Laboratory data

compound	unit cell volume (measured) [Å³]
SrAg2Si2 (I4/mmm, 10 atoms per cell, X-ray powder diffraction)	201.1